crystal	space group	system	experiment	method	remark	result
trigonal CsRb₂KTe₂O₆	P321, no. 150	-	-	r²SCAN	-	effective hole mass parallel to the ab plane 6.0 m0; effective hole mass along the crystallographic c axis 40 m0
monoclinic BeNaRbCl₄	P2₁/m, no. 11	-	-	r²SCAN+rVV10	-	distance between the nearest beryllium and chlorine atoms 2.00 angstrom; distance between the nearest sodium and chlorine atoms 2.73 angstrom; distance between the nearest rubidium and chlorine atoms 3.17 angstrom
hexagonal LiAl₂(OH)₆Cl (lithium aluminum layered double hydroxide chloride)	P6₃/mcm, no. 193	-	-	r²SCAN+rVV10	-	Al NQCC (absolute value) 0.489 MHz; Al NQR frequency ν_NQR (highest line) 0.147 MHz; EFG Vzz (O) 11.9 ×10²¹ V/m²; O quadrupolar asymmetry parameter ηQ 0.48; O NQCC (absolute value) 7.38 MHz; O NQR frequency ν_NQR (highest line) 2.13 MHz
orthorhombic Au₁₀Pd₂La	Fmmm, no. 69	-	-	r²SCAN	-	enthalpy of formation -0.30 eV per atom
orthorhombic NbTi₃O₈	Cmc2₁, no. 36	-	-	HSE	-	max. abs. magnetic moment per Ti atom (within atomic spheres) 0.29 Bohr magnetons
orthorhombic GaIr₄Mn₃	Pmmm, no. 47	-	-	PBEsol+DMFT	-	largest persistent d-electron local moment in the paramagnet 2.836 Bohr magnetons; max. instantaneous d moment 3.190 Bohr magnetons
orthorhombic Zn₃Ag₃Mg₂	Pmmm, no. 47	-	-	r²SCAN	-	optical dielectric constant (real part, 633 nm) -24; imaginary permittivity ε″ at 633 nm 20
orthorhombic In₂Y₃La	Pmc2₁, no. 26	-	-	r²SCAN	-	Drude plasma frequency 1.97 eV; √⟨v_F²⟩ 2.44 ×10⁵ m/s; ρ·λ 33.7 ×10⁻¹⁶ Ω m²; lowest Drude plasma frequency 1.76 eV; maximum plasma frequency 2.26 eV; ρ × λ (best axis) 25.8 ×10⁻¹⁶ Ω m²
trigonal HfSn₃S₃Se₅	P3m1, no. 156	-	-	r²SCAN+rVV10	-	ρ_calc 5.701 g/cc; average distance from each atom to its closest neighbor 2.638 angstrom; lattice parameter a 3.751 angstrom; c lattice constant 24.52 angstrom; average Hf-site bond length (6 nearest neighbors) 2.616 angstrom
monoclinic SnGaSc₂	P2₁/m, no. 11	-	-	r²SCAN	-	reflectance (λ = 450 nm) 42 %; reflectance (λ = 550 nm) 45 %; reflectance (λ = 633 nm) 47 %; reflectance (λ = 650 nm) 47 %
Sc5Ir2Au2	Cmce	-	-	r²SCAN	-	electronic density of states N(EF) with SO coupling 0.66 per eV per atom
hexagonal Bi₂PdZr₆	P-62m, no. 189	-	-	r²SCAN	-	electronic density of states N(EF) with SO coupling 0.65 per eV per atom
rhombohedral KCaI₃ (potassium calcium iodide)	R-3, no. 148	-	-	GGA-PBEsol	-	CBM effective mass 0.31 m0
Ba2YAgO4	P4/mmm	-	-	r²SCAN	-	computed E_gap 2.28 eV
rhombohedral NiSnF₆·6H₂O	R-3, no. 148	-	-	r²SCAN+U+rVV10	-	effective hole mass parallel to the ab plane 7.9 m0; effective hole mass along the crystallographic c axis 12 m0
orthorhombic In₂Pt₃Rh	Pmc2₁, no. 26	-	-	r²SCAN	-	Drude plasma frequency 3.08 eV; √⟨v_F²⟩ 3.17 ×10⁵ m/s; ρ·λ 19.8 ×10⁻¹⁶ Ω m²; lowest Drude plasma frequency 2.46 eV; maximum plasma frequency 3.89 eV; ρ × λ (best axis) 14.4 ×10⁻¹⁶ Ω m²
monoclinic Re₃Na₂S₆	C2/c, no. 15	-	-	r²SCAN	-	bulk modulus B0 40 GPa
triclinic Sn₂Hg₃Ag₄Se₉	P1, no. 1	-	-	r²SCAN+rVV10	-	hole mass mh at 14° off the b-axis 0.47 m0; hole mass mh at 17 degrees from [11−1] 2.0 m0; hole mass mh at 13 degrees from [111] 3.6 m0
CrB-type YGe	-	-	-	r²SCAN	-	single-axis rms displacement u_rms (Y, 298 K) 0.074 angstrom; single-axis rms displacement u_rms (Ge, 298 K) 0.081 angstrom
monoclinic IrMgO₄	P2₁/c, no. 14	(11-1) surface plane	-	r²SCAN	-	workfunction 6.76 eV
rhombohedral TaBi₂NaO₆	R3, no. 146	R3 order with 29% unlike pairs	-	r²SCAN	-	energy relative to the R3 ordering with 100% unlike pairs 40.42 meV/atom
Sc₂Se₃ (scandium(III) selenide)	-	atomically thin sheet, two layers, parallel, Se over Se	-	HSE06+D3	-	ionization energy 6.97 eV
MgBe2As2	P-3m1	-	-	r²SCAN+SOC	The undoped crystal's own electrons and holes change the coefficient by 10 μV/K or more up to 10¹⁸ per cm³ at 900 K, and the second set's often at heavier doping and lower temperature too. Those values hang on the gap, and on giving electrons and holes the same relaxation time. r2SCAN usually makes a gap too narrow. HSE06 gives these bands a gap of 0.84 eV	Seebeck tensor component Saa at 600 K without doping -53 μV K⁻¹; Seebeck tensor component Saa at 900 K without doping -51 μV K⁻¹; undoped c-axis Seebeck coefficient at 600 K -557 μV K⁻¹; undoped c-axis Seebeck coefficient at 900 K -412 μV K⁻¹
hexagonal Na₃As (sodium arsenide)	P6₃/mmc, no. 194	sodium-site lithium (LiNa), site 2b at 0 0 0.25, in the growth that favours it most	-	r²SCAN with HSE06 band edges	-	energy of defect formation with the Fermi level at the gap centre 0.13 eV
trigonal AlNiTlF₆	P312, no. 149	+3.6% biaxial strain in the (0001) plane, other dimensions held	-	r²SCAN	doubtful: two programs disagree under PBEsol	computed E_gap 3.32 eV
orthorhombic GaY₃	Immm, no. 71	-	-	r²SCAN	-	interband ε2 averaged over 800–2500 nm 32
trigonal VInCaCl₆	P312, no. 149	-	-	r²SCAN+U+rVV10	-	energy above hull (E_hull) 115 meV/atom; ρ_calc 2.70 g/cc
pyrochlore V₂Lu₂O₇	-	-	ordered moment 0.97 μB (powder, for V, 5 K, SQUID saturation moment per V)	r²SCAN-L	-	D(E) averaged from about 0.4 eV below to about 0.4 eV above EF 0.289 states/eV per atom; spin polarization near the Fermi level 99.24 %; highest spin magnetic moment among all atomic sites 0.987 Bohr magnetons
monoclinic Sn₂Pd₄Ba₃	C2/m, no. 12	-	-	r²SCAN	-	interband ε2 averaged over 800–2500 nm 22
orthorhombic Lu₄PbBaO₈	Amm2, no. 38	-1.5% biaxial strain in the (001) plane	-	GGA-PBEsol	-	min. optical phonon freq. at Γ (imag. as negative) 27.71 cm⁻¹; mean clamped-ion dielectric constant 5.043; directionally averaged long-wavelength refractive index 2.246
tetragonal HgIn₂Se₄ (mercury indium selenide)	P-42m, no. 111	temperature: 600, bands: hse06, carriers: holes, doping: 19	-	derived from AMSET without the carriers' screening of phonons (r²SCAN's bands fitted to HSE06's, with spin-orbit coupling), and from the phonons' Boltzmann equation (r²SCAN+rVV10)	-	figure of merit zT at 600 K and optimal hole doping, with κl scaled from its 300 K value 0.5
Y2NiIr2	Immm	-	-	r²SCAN	-	N_4d(EF) of Y in states/(eV·Y atom) 0.35; N_3d(EF) of Ni in states/(eV·Ni atom) 0.57; N_5d(EF) of Ir in states/(eV·Ir atom) 0.52